First-principles data

r²SCAN+U+rVV10 gives WP5O15 (P21/m) a pressure derivative of the band gap of 34.1 meV/GPa, a calculated derivative of the band gap with respect to ln V of -1.17 eV, a calculated aV (lowest direct gap) of -1.17 eV, a d ln M/d ln V of 0.03 and a hydrostatic bulk modulus of 34.3 GPa.
r²SCAN predicts that strontium gallate (SrGa2O4) (#122) has a pressure derivative of the band gap of 44.8 meV/GPa, a calculated derivative of the band gap with respect to ln V of -4.59 eV, a calculated aV (lowest direct gap) of -4.11 eV and a hydrostatic bulk modulus of 102 GPa.
r²SCAN gives YAl3C3 (P63/mmc) a pressure derivative of the band gap of -9.1 meV/GPa, a calculated derivative of the band gap with respect to ln V of 1.53 eV, a calculated aV (lowest direct gap) of 1.70 eV and a hydrostatic bulk modulus of 167 GPa.
r²SCAN predicts that lanthanum gadolinium oxide (LaGdO3) (#62) has a pressure derivative of the band gap of -3.0 meV/GPa, a calculated derivative of the band gap with respect to ln V of 0.40 eV, a calculated aV (lowest direct gap) of 0.43 eV, a d ln M/d ln V of 0.02 and a hydrostatic bulk modulus of 136 GPa.
r²SCAN+U gives Co1 La2 Mg1 O6 (#148) a pressure derivative of the band gap of -8.5 meV/GPa, a calculated derivative of the band gap with respect to ln V of 1.41 eV, a calculated aV (lowest direct gap) of 1.41 eV, a d ln M/d ln V of 1.40 and a hydrostatic bulk modulus of 167 GPa.
r²SCAN gives BaLa2MgO5 (Immm) a pressure derivative of the band gap of -13.3 meV/GPa, a calculated derivative of the band gap with respect to ln V of 1.54 eV, a calculated aV (lowest direct gap) of 1.10 eV and a hydrostatic bulk modulus of 116 GPa.
r²SCAN+rVV10 gives C12H12BIN8Pb (P-1) a pressure derivative of the band gap of -140 meV/GPa, a calculated derivative of the band gap with respect to ln V of 1.66 eV, a calculated aV (lowest direct gap) of 2.26 eV and a hydrostatic bulk modulus of 11.8 GPa.
r²SCAN predicts that cristobalite-like boron phosphate has a pressure derivative of the band gap of 70.3 meV/GPa, a calculated derivative of the band gap with respect to ln V of -4.21 eV, a calculated aV (lowest direct gap) of -7.07 eV and a hydrostatic bulk modulus of 60.0 GPa. Experimentally, it has a bulk modulus of 56 GPa (powder, high-pressure X-ray diffraction).